{"compound": "MnTiS4", "space_group": "P2/m", "method": "r2SCAN+rVV10", "Vzz at the Mn nucleus [×10²¹ V/m²]": -1.69, "(Vxx − Vyy)/Vzz at the Mn site": 0.72, "size of the Mn NMR quadrupolar coupling CQ [MHz]": 13.5, "max. NQR freq. (Mn) [MHz]": 3.74, "Vzz at the Ti nucleus [×10²¹ V/m²]": -1.50, "(Vxx − Vyy)/Vzz at the Ti site": 0.03}
{"compound": "Ga₂B₄N₃As₃", "space_group": "#38", "method": "LDA", "harmonic average of the effective mass of holes over crystal directions [m_e]": 0.392}
{"compound": "ScZn17Al", "space_group": "R3m", "method": "r2SCAN", "average QTAIM atomic volume of Sc [Å^3]": 12.7, "average QTAIM atomic volume of Zn [Å^3]": 15.1, "average QTAIM atomic volume of Al [Å^3]": 16.7}
{"compound": "Te-Si-In glass (29 at.% Si and 17 at.% In, balance Te)", "method": "r2SCAN", "remark": "a learned potential made the glass", "dielectric constant κ (static)": 18.350}
{"compound": "CrCoPt₂", "space_group": "#123", "method": "r2SCAN", "absolute Raman efficiency of the dominant peak [×10⁻⁹ per cm per sr]": 0, "sum of the scattering efficiencies of all Raman lines [×10⁻⁹ per cm per sr]": 0}
{"compound": "BaSiO3", "space_group": "R-3m", "system": "C on O's site, site 9e at 0.5 0 0", "method": "r2SCAN with HSE06 band edges", "remark": "further charges may be stable", "spectral width of the emission at T = 300 K (h⁺ capture, initial q = -1) [eV]": 0.73}
{"compound": "CrVI₆", "space_group": "#15", "method": "r2SCAN+SOC", "spin-only saturation magnetization μ₀M_s [T]": 0.21}
{"compound": "La₆Sb₂AsTe₃", "space_group": "#2", "system": "K atom occupying a La lattice site (next to 2 As, 1 Sb and 3 Te), on 1 of 18 sublattice sites", "method": "SOGGA11", "mean density of states in a window of roughly ±0.4 eV centred on EF [states/eV per atom]": 0.394}
{"compound": "MoSeS (molybdenum sulfoselenide)", "space_group": "#187", "system": "300 K", "method": "r2SCAN+rVV10", "Λ_median of heat-carrying phonons [nm]": 150, "median heat-carrier speed [km/s]": 3.3, "κ-weighted median phonon relaxation time [ps]": 32}
{"compound": "C₁₃HF₉N₂", "space_group": "#2", "method": "r2SCAN+rVV10", "hull distance [meV/atom]": 326, "cohesive energy (E_coh) [eV atom⁻¹]": 5.43, "density [g/cc]": 2.13}
{"compound": "BiO₂ (bismuth tetroxide)", "space_group": "#141", "method": "r2SCAN", "interband ε2 at 3 eV": 1.4, "interband ε2 at 5 eV": 4.1}
{"compound": "Ba₂Rh₂In", "space_group": "#71", "method": "r2SCAN", "unscreened Drude plasma energy [eV]": 3.52, "minimum principal-axis bare plasma energy ħω_p,min [eV]": 2.38, "ħω of the lowest plasmon [eV]": 9.63, "solar absorptivity of the opaque material [%]": 47, "fraction of daylight transmitted by a 10-nm-thick film [%]": 29, "spectral extent of optical hyperbolicity [eV]": 0.00}
{"compound": "Ba₃Ca₂Au₄Zn₂", "space_group": "#164", "method": "r2SCAN", "Fermi-level DOS projected onto Ba 5d orbitals (per eV per Ba atom)": 0.78, "Fermi-level DOS projected onto Ca 3d orbitals (per eV per Ca atom)": 0.31, "Fermi-level DOS projected onto Au 5d orbitals (per eV per Au atom)": 0.033, "Fermi-level DOS projected onto Zn 3d orbitals (per eV per Zn atom)": 0.004}
{"compound": "VCrNi₈", "space_group": "#83", "method": "optB88-vdW", "calculated band gap [eV]": 0.00}
{"compound": "NbZnPt2", "space_group": "P4/mmm", "method": "LDA", "heat of formation [eV atom⁻¹]": -0.37}
{"compound": "Ga7AlAs8", "space_group": "F-43m", "method": "r2SCAN", "static relative permittivity": 13.1}
{"compound": "Ni₂PtSn₆", "space_group": "#162", "method": "r2SCAN", "interband ε2 at 0.5 eV": 110, "interband ε2 at 0.75 eV": 73, "interband ε2 at 1 eV": 48, "interband ε2 at 1.25 eV": 35, "interband ε2 at 1.5 eV": 28, "interband ε2 at 2 eV": 24}
{"compound": "WMnB2", "space_group": "Amm2", "method": "r2SCAN", "normalized volume derivative of the magnetic moment, (V/M)(dM/dV)": 1.51, "bulk modulus B [GPa]": 275}
{"compound": "Sc₃CBi", "space_group": "#63", "method": "r2SCAN", "CIELAB lightness": 70, "CIELAB a*": -1, "yellowness (b*)": -1, "C*ab": 2}
{"compound": "Fm-3m ScB12(110) on Fm-3m MgO(100)", "method": "r2SCAN+rVV10", "shortest film–substrate distance [angstrom]": 1.52, "interfacial dipole [eV]": 3.71}
{"compound": "monoclinic double perovskite Sr₂InNbO₆", "system": "Cr atom occupying a Nb lattice site", "method": "r2SCAN with HSE06 band edges", "remark": "further charges may be stable", "spectral width of the emission at T = 300 K (h⁺ capture, initial q = -2) [eV]": 0.64}
{"compound": "CdTe (cadmium(II) telluride)", "space_group": "#216", "system": "vacancy-assisted diffusion of substitutional Ti on Cd sites, zinc-blende, neutral charge state", "method": "r2SCAN", "3D migration barrier [eV]": 1.28, "highest saddle-point energy for solute jumps [eV]": 1.28}
{"compound": "Sr₂Au₃Al₄Sb", "space_group": "#115", "method": "r2SCAN", "σ_abs/V for a small spherical nanoparticle in water at λ = 400–700 nm [μm²/μm³]": 17, "σ_abs/V for a small spherical nanoparticle in water at λ = 700–1350 nm [μm²/μm³]": 5.9}
{"compound": "Na₄AgTeO₆", "space_group": "#15", "method": "HSE06", "calculated smallest direct gap [eV]": 2.75, "calculated band gap in the presence of spin-orbit coupling [eV]": 1.96}
{"compound": "BiCuOSe", "space_group": "P4/nmm", "method": "HSE06", "calculated smallest direct gap [eV]": 1.33}
{"compound": "Rb3Sc3HfSe8", "space_group": "R-3m", "system": "at 600 K", "method": "r2SCAN+rVV10", "frequency at 50% cumulative lattice thermal conductivity for 100 nm grains [cm^-1]": 43, "frequency at 90% cumulative lattice thermal conductivity for 100 nm grains [cm^-1]": 205}
{"compound": "K₃CuF₆ (tripotassium hexafluorocuprate)", "space_group": "#2", "method": "r2SCAN", "volume [Å3/atom]": 16.0}
{"compound": "C-type gadolinium(III) oxide", "method": "HSE06", "calculated band gap [eV]": 5.16, "measured": "band gap = 5.4 eV (at an unstated temperature)"}
{"compound": "Hf₃TiRh₄Sb₄", "space_group": "#215", "method": "PET-OMat-S (machine-learned potential)", "frequency of the lowest Γ-point optical mode (negative values denote imaginary frequencies) [cm^-1]": 96.35}
{"compound": "Y₄Co₂InGe₄(201)", "space_group": "#12", "system": "Y-terminated, with Ge beneath", "method": "r2SCAN", "work function φ [eV]": 3.04}
{"compound": "MgCdI₄", "space_group": "#166", "method": "r2SCAN+rVV10", "ab-plane effective electron mass [m_e]": 0.46, "electron m* (∥ c) [m_e]": 11}
{"compound": "BiAsO4", "space_group": "I41/a", "system": "at 300 K", "method": "r2SCAN", "ω at 50% κph accumulation [cm^-1]": 59, "ω at 90% κph accumulation [cm^-1]": 354}